α-sodium ferrite / r²SCAN+U / density: 4.33 g/cm^3 / energy relative to competing phases: -52 meV per atom [measured: NaFeO2 (phase not stated): density = 4.05 g/cm³]
NaCr3Te3 (P6_3/m, no. 176) / r2SCAN / density: 5.31 g/cm^3 / energy relative to competing phases: 78 meV per atom / cohesive energy per atom: 3.10 eV per atom
NaLa2BiTeSe (P-3m1, no. 164) / rev-vdW-DF2 / density: 6.05 g/cm^3 / energy relative to competing phases: 17 meV per atom
Cu2InBTeSe3 (P1) / HSE06 / density: 5.803 g/cm^3 / mean nearest-neighbour (NN) spacing: 2.263 Å / lattice constant a: 5.652 Å / cell parameter along the b axis: 5.678 Å / unit-cell parameter c: 6.754 Å / nearest-neighbor distance averaged over Se atoms: 2.085 Å
Pt2VGa (I4/mmm, no. 139) / r2SCAN / density: 14.50 g/cm^3 / energy relative to competing phases: 30 meV per atom / cohesive energy per atom: 5.38 eV per atom / total DOS at the Fermi energy: 0.13 per eV per atom
WBi (P4/nmm, no. 129) / r²SCAN+rVV10 / density: 13.68 g/cm^3 / energy relative to competing phases: 308 meV per atom / cohesive energy per atom: 5.16 eV per atom / total DOS at the Fermi energy: 0.41 per eV per atom
La3Si (Pnma, no. 62) / r2SCAN / density: 5.67 g/cm^3
Na3LiDy4Pd24O32 (Im-3, no. 204), spin-restricted / r2SCAN / density: 8.29 g/cm^3 / total DOS at the Fermi energy: 0.14 per eV per atom
Hf2Nb2C2SeS (P-6m2, no. 187), 1/1 superlattice / r2SCAN / density: 9.538 g/cm^3 / mean nearest-neighbour (NN) spacing: 2.361 Å / lattice constant a: 3.383 Å / unit-cell parameter c: 11.91 Å / mean separation ⟨d⟩ between sulfur and its 6 closest neighbors: 2.670 Å / mean separation ⟨d⟩ between selenium and its 6 closest neighbors: 2.719 Å
Y2Mg2O5 (P-3m1, no. 164) / r2SCAN / density: 4.50 g/cm^3 / cohesive energy per atom: 6.26 eV per atom
30.7In2O3·39.2SiO2·30.1SnO2 glass / r²SCAN+rVV10 (remark: a learned potential made the glass) / density: 5.458 g/cm^3 / modulus of elasticity in tension: 96.743 GPa / ⟨CN_cation⟩: 5.148 / avg. bond length: 2.004 Å / ΔEf: -2.150 eV per atom
HfAlC (P6_3/mmc, no. 194) / r2SCAN / density: 8.49 g/cm^3 / energy relative to competing phases: 150 meV per atom / cohesive energy per atom: 6.45 eV per atom / total DOS at the Fermi energy: 0.25 per eV per atom
NiRh3Zn4 (P4/mmm) / r2SCAN / density: 10.14 g/cm^3 / energy relative to competing phases: 5 meV per atom / cohesive energy per atom: 3.76 eV per atom / total DOS at the Fermi energy: 0.42 per eV per atom
80.2HfO2·15Ta2O5·4.8Al2O3 glass / r²SCAN+rVV10 (remark: a learned potential made the glass) / density: 8.738 g/cm^3 / modulus of elasticity in tension: 134 GPa / ⟨CN_cation⟩: 6.20 / avg. bond length: 2.062 Å / ΔEf: -3.50 eV per atom
Si16Sb8Se76 glass / a learned potential (remark: the network and its density may be an artifact of the potential) / density: 3.861 g/cm^3 / total atom concentration: 31.317 atoms/nm³
24.2Al2O3·43.5SiO2·32.3BaO glass / r²SCAN+rVV10 (remark: a learned potential made the glass) / density: 3.516 g/cm^3 / modulus of elasticity in tension: 64.8 GPa / ⟨CN_cation⟩: 4.98 / avg. bond length: 2.152 Å / ΔEf: -3.20 eV per atom
Mg3MoO6 (R3, no. 146) / r2SCAN / density: 4.20 g/cm^3 / energy relative to competing phases: 44 meV per atom / cohesive energy per atom: 5.42 eV per atom
amorphous Al51Mg29Y20 oxynitride with 11% N / r²SCAN+rVV10 (remark: a learned potential made the glass) / density: 3.57 g/cm^3
amorphous Al70Hf23Nb7 oxide / r²SCAN+rVV10 (remark: a learned potential made the glass) / density: 5.21 g/cm^3
Ti2Cu3 (I4/mmm) / r2SCAN / density: 6.948 g/cm^3 / mean nearest-neighbour (NN) spacing: 2.589 Å / lattice constant a: 3.099 Å / unit-cell parameter c: 14.25 Å / average of the 14 shortest interatomic distances from the Ti site: 2.799 Å [measured: a = 3.13, c = 13.95 Å]
amorphous Ge34Sb15Te51 / r²SCAN+rVV10 (remark: a learned potential made the glass) / density: 5.65 g/cm^3
CuC8H16S4I (I4, no. 79) / r²SCAN+rVV10 / density: 2.24 g/cm^3
Ge4As3PSe4 (P1, no. 1) / r²SCAN+D3(BJ) / density: 4.860 g/cm^3 / mean nearest-neighbour (NN) spacing: 2.387 Å / lattice constant a: 6.071 Å / cell parameter along the b axis: 7.609 Å / unit-cell parameter c: 7.736 Å / mean separation ⟨d⟩ between arsenic and its 3 closest neighbors: 2.461 Å
Ta28.57O71.43 glass / r²SCAN+rVV10 (remark: a learned potential made the glass) / density: 7.62 g/cm^3
La2PdAg3 (Pmm2) / r2SCAN (remark: elastically unstable) / density: 8.09 g/cm^3
Ba8MgZn2 (C2/m) / r2SCAN / density: 4.02 g/cm^3
VCu3 (Fm-3m, no. 225) / r2SCAN / density: 8.428 g/cm^3 / mean nearest-neighbour (NN) spacing: 2.491 Å / lattice constant a: 5.753 Å / average of the 12 shortest interatomic distances from the Cu site: 2.619 Å
BiRuTe (P2_1/c, no. 14) / r²SCAN+rVV10 / density: 10.39 g/cm^3 / energy relative to competing phases: -29 meV per atom / cohesive energy per atom: 4.15 eV per atom
AgBiTi2O6 (R3, no. 146) / r2SCAN / density: 7.07 g/cm^3 / energy relative to competing phases: 52 meV per atom / cohesive energy per atom: 5.47 eV per atom
AgZnAs (F-43m, no. 216) / r²SCAN+rVV10 / density: 7.18 g/cm^3 / energy relative to competing phases: 161 meV per atom / cohesive energy per atom: 2.61 eV per atom / total DOS at the Fermi energy: 0.08 per eV per atom
Pd2PtAl3 (P4/mmm, no. 123) / r2SCAN / density: 9.476 g/cm^3 / mean nearest-neighbour (NN) spacing: 2.645 Å / lattice constant a: 3.067 Å / unit-cell parameter c: 9.108 Å / average of the 8 shortest interatomic distances from the Pt site: 2.648 Å
La2Ni3CuSb4 (P-4m2, no. 115) / r2SCAN / density: 8.12 g/cm^3